DFT results

1. Rb2TeS4 (C2/m): r²SCAN+rVV10 nearest neighbours (S–S) 2.08 Å, nearest neighbours (Te–S) 2.71 Å, nearest neighbours (Rb–S) 3.36 Å
2. In3PTe3 (Pmn21, orthorhombic): r²SCAN bulk modulus 31 GPa
3. TiPt3CuAg (Pm): PBEsol+DMFT largest lasting moment of a d shell in the paramagnet 0.094 μB, largest instantaneous moment of a d shell 1.556 μB, mass enhancement of the quasiparticles 1.056
4. RbScSnBr6 (P312, trigonal): r²SCAN lattice constant a 7.365 Å, lattice constant c 7.380 Å, density 3.489 g/cm³, mean distance to the nearest neighbour 2.786 Å
5. ZnIr2S4 (Fd-3m), (100) surface, ending in half a plane of Zn over 2 S, from the bulk band edges: HSE06 surface electron affinity 3.7 eV
6. K5V3Cl12 (P-62m): r²SCAN+U+rVV10 site moments (V) 2.27 μB
7. aluminum(111) [Fm-3m]/cobalt monogermanide (100) [C2/m] interface: r²SCAN+rVV10 work of separation 2.73 J/m², shortest distance across 2.43 Å, contact potential -0.67 eV
8. C2H9FeNO7P2 (P-1, triclinic): r²SCAN+U+rVV10 shifted to the HSE06 gap refractive index at 589 nm (at 39° from c) 1.65, refractive index at 589 nm (at 28° from b) 1.67, refractive index at 589 nm (at 23° from a) 1.68
9. CaCuZn3 (Cmcm, orthorhombic): r²SCAN permittivity at 633 nm (ε1) -21, permittivity at 633 nm (ε2) 12
10. Cu2InGaTe4 (I-4): r²SCAN lattice thermal conductivity along a at 300 K by the Boltzmann equation in r2SCAN 7.91 W/(m K), lattice thermal conductivity along b at 300 K by the Boltzmann equation in r2SCAN 7.91 W/(m K), lattice thermal conductivity along c at 300 K by the Boltzmann equation in r2SCAN 7.64 W/(m K), free path beyond which half of the heat is carried at 300 K by the Boltzmann equation in r2SCAN 146.0 nm, mean lattice thermal conductivity with one isotope of each element at 300 K by the Boltzmann equation in r2SCAN 7.93 W/(m K), share of the heat-carrying phonons' scattering that is by four-phonon collisions at 300 K by the Boltzmann equation in r2SCAN 14.6 %
11. CrB6H16 (P-1, triclinic): HSE06 calculated least direct gap 3.46 eV
12. Al3P2As (I-4m2, tetragonal), at p = 3 GPa: DD-RSH-CAM calculated smallest direct gap 2.660 eV
13. Ta3AsP2 (P-6m2), (11-20) surface, 5.0 Å film: MACE-MPA-0 (machine-learned potential) surface energy 1.8 J/m²
14. NbFe2 (Fd-3m), double counting: fixed, bands: r2scan, kelvin: 600: r²SCAN+DMFT at 600 K with a fixed double counting magnetic ions' share of the states at the poorer edge of the gap by DMFT, taken as 0 if there is no gap or a wide band sets it 0.00 %
15. TaMoVCrC2 (P4mm, tetragonal), -2% strain applied along the [110] axis: MS2 density of states within about 0.2 eV of the Fermi level 0.511 states/eV per atom
16. BaAg6In6 (Immm, orthorhombic): r²SCAN plasma frequency 4.65 eV, rms Fermi velocity 7.72 ×10⁵ m/s, resistivity times mean free path 18.9 ×10⁻¹⁶ Ω m², lowest plasma frequency 4.23 eV, highest plasma frequency 5.34 eV, resistivity times mean free path along best axis 15.0 ×10⁻¹⁶ Ω m²
17. CaY2Sb2 (P4/mbm, tetragonal): r²SCAN+rVV10 interband ε2 (3 eV) 11, interband ε2 (5 eV) 8.3
18. SrRh (Cmcm, orthorhombic): r²SCAN permittivity at 633 nm (ε1) 3.9, permittivity at 633 nm (ε2) 21
19. ZnGaON (Pca21, orthorhombic), (110) facet, terminated by GaN over ZnO, from the bulk band edges: r²SCAN surface ionization energy 6.1 eV
20. U5O12Cl (Pmma, orthorhombic): r²SCAN+U magnetic moment 0.0 μB per atom
21. monoclinic HfO2, complex formed by Ti substituting for Hf and interstitial Li (Ti(Hf)–Li(i)): HSE06 binding energy (positive if they attract) (Fermi level at the host's own trapped hole's level) 0.34 eV, binding energy (positive if they attract) (Fermi level at mid-gap) 0.40 eV, binding energy (positive if they attract) (between neutral defects) 2.47 eV
22. Ag2B2MnO6 (R-3, rhombohedral): HSE06 calculated widest gap near the Fermi level 2.614 eV, calculated gap between filled and empty levels 2.614 eV, largest spin moment on one atom 2.986 μB
23. CdCoCl4 (C2/m, monoclinic): r²SCAN+U+rVV10 mean Bader charge (Cd) 1.21 e, mean Bader charge (Co) 1.27 e, mean Bader charge (Cl) -0.62 e
24. Li5Ni5Sn2O12 (C2, monoclinic): HSE06 calculated least direct gap 1.99 eV, calculated band gap with spin-orbit coupling 1.96 eV
25. InGaSeTe (P63mc), sheet, 1 layer: HSE06+D3 cleavage energy 0.2 J/m²
26. Mg2NiO3 (C2/m, monoclinic): Boltzmann equation in r²SCAN+U mean width of the phonons, as a share of their frequency, at 300 K by the Boltzmann equation in r2SCAN+U 0.96 %
27. half-Heusler HfNiSn (F-43m): B3LYP calculated band gap 0.9 eV; vs expt.: band gap 0.49 eV (roughly, above 200 K, from the activation of conduction, on a single crystal)
28. Sr6CaZr(BO3)6 (R-3, rhombohedral), (10-11) facet, terminated by Sr over 2 O, from the bulk band edges: r²SCAN surface ionization energy 4.8 eV
29. Sc2Pt4GaSn (Amm2, orthorhombic): r²SCAN states at the Fermi level 0.33 per eV per atom
30. Ce4N2Se3 (C2/c): r²SCAN magnetisation 0.21 T, spin polarisation at Fermi level 95 %
31. Ca5Au4Al (P4/mmm): SevenNet-0 (machine-learned potential) bulk modulus 45 GPa
32. Pt2Ga (Fm-3m), spin-orbit: if heavy: the bands' velocities (r²SCAN, with PBEsol's spin-orbit correction) plasma energy in r2SCAN 6.87 eV